Simulation summary

Task: estimate the PET-OMat-S+D3(BJ) (machine-learned potential) result for α-BeCl2 (space group Ibam) (+1.2% biaxial strain in the (001) plane).
Answer: volume per atom 22.4 Å^3/atom
As measured, unstrained BeCl2 (Ibam) has a volume of 22.58 Å³/atom (diffraction).

Task: estimate the r2SCAN+rVV10 result for IrO(OH) (space group No. 31).
Answer: E_form -0.85 eV atom⁻¹

Task: estimate the DFT (LDA) result for TiW2N3 (space group No. 187).
Answer: E_form -1.13 eV atom⁻¹

Task: estimate the DFT-r2SCAN result for LiSbS2 (space group No. 25).
Answer: E_form -0.71 eV atom⁻¹

Q: What does r2SCAN, for one domain at 0 K give for rhombohedral perovskite mercury titanate (space group No. 161)?
A: The magnitude of d_33 along [001] is 14.6 pC/N.

Q: What does HSE06@PBE give for CdBeSSe (space group No. 156)?
A: The computed bandgap is 2.87 eV.

Q: What does DFT-r2SCAN give for Li2BaRh4Ge2 (space group No. 123)?
A: The mass per unit volume is 7.66 g/cm^3, the cohesive energy of the solid is 4.28 eV atom⁻¹ and the DOS at E_F is 0.45 per eV per atom.

Task: estimate the DFT-PBE result for ordered K0.25Li0.75Br (space group No. 221).
Answer: mean clamped-ion dielectric constant 3.039, static refractive index n(0) averaged over directions 1.743 and Δn (n_e − n_o) 0.000

Q: What does VASP (PBEsol) give for 4H-SiC, doped with 10^16.1 cm⁻³ Be, grown at 2000 °C with anion share 1?
A: The thermal ionisation energy of the acceptor is 0.293 eV.

Q: What does DFT-r2SCAN give for Th3Pt4 (space group No. 220)?
A: The v_F is 4.44 10⁵ m/s.

Task: estimate the DFT-r2SCAN result for Ca2MgH6 (space group No. 139).
Answer: computed bandgap 2.49 eV

Q: What does DFT-r2SCAN give for Cs7CdBC57 (space group No. 6)?
A: The E_form is -0.06 eV atom⁻¹.